DFT results

NbIn₅Al [P-62m] by r2SCAN meta-GGA → theoretical density 6.98 g cm⁻³, atomization energy per atom 3.18 eV atom⁻¹, total DOS at the Fermi energy 0.46 per eV per atom
Ba₂LaRh₄Sb₃ [P-4m2] by r2SCAN meta-GGA → theoretical density 8.19 g cm⁻³
NiIn₂Sb₃ [C2/c] by r2SCAN meta-GGA → theoretical density 7.27 g cm⁻³, E_compound − E_competing phases 127 meV atom⁻¹, atomization energy per atom 2.97 eV atom⁻¹, total DOS at the Fermi energy 0.10 per eV per atom
dimorphite (As4S3) [Pnma] by r²SCAN+rVV10 → theoretical density 3.60 g cm⁻³, E_compound − E_competing phases 14 meV atom⁻¹, atomization energy per atom 3.19 eV atom⁻¹ [expt.: density = 3.58 g/cm³ (dimorphite (II), natural mineral)]
HgGe₂Si₂₀P₆H₆ [R-3] by r2SCAN meta-GGA → theoretical density 2.40 g cm⁻³, E_compound − E_competing phases 45 meV atom⁻¹, atomization energy per atom 3.90 eV atom⁻¹
a-TiO₂–ZrO₂–TeO₂ (35 mol% TiO₂, 6 mol% ZrO₂, 59 mol% TeO₂) by r²SCAN+rVV10 (remark: a learned potential made the glass) → mass per unit volume 4.99 g cm⁻³
NdHI₂ [P6₃/mmc] by rVV10 → theoretical density 5.793 g cm⁻³, average nearest-neighbour interatomic distance 2.814 angstrom, length of lattice vector a 4.150 angstrom, c lattice constant 15.34 angstrom, average distance from the Nd site to its 3 nearest neighbors 2.396 angstrom
Nb₃MoInB₄ [Immm] by r²SCAN+rVV10 → theoretical density 7.77 g cm⁻³, E_compound − E_competing phases 40 meV atom⁻¹, atomization energy per atom 6.68 eV atom⁻¹, total DOS at the Fermi energy 0.35 per eV per atom
VFe9Al2 [P4/mmm] by r2SCAN meta-GGA (remark: elastically unstable) → theoretical density 6.97 g cm⁻³
Ca2AgGa7 [P-4m2] by r2SCAN meta-GGA → theoretical density 5.67 g cm⁻³, E_compound − E_competing phases -3 meV atom⁻¹, atomization energy per atom 3.11 eV atom⁻¹, total DOS at the Fermi energy 0.23 per eV per atom
Ga₂BNSb₂ [Imm2] by r2SCAN meta-GGA → theoretical density 6.124 g cm⁻³, average nearest-neighbour interatomic distance 2.039 angstrom, length of lattice vector a 2.771 angstrom, cell parameter along the b axis 13.34 angstrom, c lattice constant 5.984 angstrom, average distance from the B site to its 2 nearest neighbors 1.552 angstrom
a-Ga₈Sb₁₈Te₇₄ (at.%) by r²SCAN+rVV10 (remark: a learned potential made the glass) → density (d) 5.748 g cm⁻³, Young's modulus (Y) 21.262 GPa, ⟨CN⟩ 2.653, average distance between bonded atoms 2.829 angstrom, energy of formation ΔEf -0.022 eV atom⁻¹
delafossite CuAlO₂ [R-3m] by r2SCAN meta-GGA → theoretical density 5.12 g cm⁻³, E_compound − E_competing phases -25 meV atom⁻¹ [expt.: density = 5.104 g/cm³ (rhombohedral, X-ray)]
MoCo₂₃Rh₂₄As₂₄ [Pm] by r2SCAN meta-GGA → theoretical density 10.10 g cm⁻³, E_compound − E_competing phases 130 meV atom⁻¹, atomization energy per atom 4.59 eV atom⁻¹, total DOS at the Fermi energy 0.55 per eV per atom
W2OsB2 [Pnnm] by r2SCAN meta-GGA → theoretical density 17.25 g cm⁻³, E_compound − E_competing phases 35 meV atom⁻¹, atomization energy per atom 7.56 eV atom⁻¹, total DOS at the Fermi energy 0.48 per eV per atom
amorphous Ge23Se57Te20 by r²SCAN+rVV10 (remark: a learned potential made the glass) → density (d) 4.461 g cm⁻³, Young's modulus (Y) 15.131 GPa, ⟨CN⟩ 2.487, average distance between bonded atoms 2.449 angstrom, energy of formation ΔEf -0.115 eV atom⁻¹
Sc₄Ga₄O₁₁ [P1] by r2SCAN meta-GGA → theoretical density 5.25 g cm⁻³, E_compound − E_competing phases 174 meV atom⁻¹, atomization energy per atom 5.87 eV atom⁻¹
CaAg₃Zn₂ [Cmmm] by r2SCAN meta-GGA → theoretical density 7.159 g cm⁻³, average nearest-neighbour interatomic distance 2.749 angstrom, length of lattice vector a 5.260 angstrom, cell parameter along the b axis 9.617 angstrom, c lattice constant 4.535 angstrom, average distance from the Zn site to its 8 nearest neighbors 2.696 angstrom
Ag₂PtMoTe₆ [P3m1] by r²SCAN+rVV10 → theoretical density 7.91 g cm⁻³, E_compound − E_competing phases 144 meV atom⁻¹, atomization energy per atom 3.45 eV atom⁻¹, total DOS at the Fermi energy 0.40 per eV per atom
ordered Hf₀.₇₅Zr₀.₂₅N [Pm-3m] by r2SCAN meta-GGA → theoretical density 12.16 g cm⁻³, E_compound − E_competing phases 56 meV atom⁻¹, total DOS at the Fermi energy 0.31 per eV per atom
a-As₃₂S₆₈ (at.%) by a learned potential → mass per unit volume 2.777 g cm⁻³, atomic density 36.535 atoms/nm³, ⟨r⟩ 2.318
ordered Cs₀.₅Rb₀.₅NaSe₀.₅S₀.₅ [Imm2] by HSE06 hybrid DFT → theoretical density 3.349 g cm⁻³, average nearest-neighbour interatomic distance 3.100 angstrom, length of lattice vector a 6.860 angstrom, cell parameter along the b axis 6.876 angstrom, c lattice constant 15.78 angstrom, average distance between S and its 4 nearest neighbours 2.843 angstrom
PbGe4S3Te2 [I4mm] by r2SCAN meta-GGA → theoretical density 5.589 g cm⁻³, average nearest-neighbour interatomic distance 2.589 angstrom, length of lattice vector a 4.093 angstrom, c lattice constant 30.12 angstrom, average distance from the Pb site to its 6 nearest neighbors 2.999 angstrom
CsCu2ZnGe [P4/nmm] by r²SCAN+rVV10 → theoretical density 6.32 g cm⁻³, E_compound − E_competing phases 164 meV atom⁻¹, atomization energy per atom 2.98 eV atom⁻¹, total DOS at the Fermi energy 0.53 per eV per atom
La₈CoIr₃ [R-3m] by r²SCAN+rVV10 → theoretical density 7.89 g cm⁻³
CoNbO₄ [C2/m] by BEEF-vdW → theoretical density 4.90 g cm⁻³, E_compound − E_competing phases 46 meV atom⁻¹
Fe₂B₇ [Pbam] by r2SCAN meta-GGA → theoretical density 4.83 g cm⁻³, E_compound − E_competing phases 15 meV atom⁻¹, atomization energy per atom 5.95 eV atom⁻¹, total DOS at the Fermi energy 0.17 per eV per atom
Ga₃PTe₃ [Pc] by r2SCAN meta-GGA → theoretical density 5.34 g cm⁻³, E_compound − E_competing phases 39 meV atom⁻¹, atomization energy per atom 3.07 eV atom⁻¹
wurtzite GaAs [P6₃mc] by r2SCAN meta-GGA → theoretical density 5.28 g cm⁻³, E_compound − E_competing phases 11 meV atom⁻¹, atomization energy per atom 3.30 eV atom⁻¹ [expt.: GaAs (F-43m): density = 5.34 g/cm³ (single crystal), cohesive energy = 3.34 eV per atom (with the zero-point energy taken out)]
Hf₂BBi₂ [R-3m] by r2SCAN meta-GGA → theoretical density 10.89 g cm⁻³, E_compound − E_competing phases 15 meV atom⁻¹, atomization energy per atom 5.16 eV atom⁻¹, total DOS at the Fermi energy 0.27 per eV per atom
La₂PdO₄ [Cmce], non-spin-polarized by r2SCAN meta-GGA → theoretical density 7.05 g cm⁻³, atomization energy per atom 6.17 eV atom⁻¹ [expt.: La2PdO4 (I4/mmm): density = 7.177 g/cm³ (powder, X-ray)]
SrMg₄AsP₇ [P1] by r2SCAN meta-GGA → theoretical density 3.018 g cm⁻³, average nearest-neighbour interatomic distance 2.380 angstrom, length of lattice vector a 6.561 angstrom, cell parameter along the b axis 6.636 angstrom, c lattice constant 7.295 angstrom, average distance between Sr and its 6 nearest neighbours 2.962 angstrom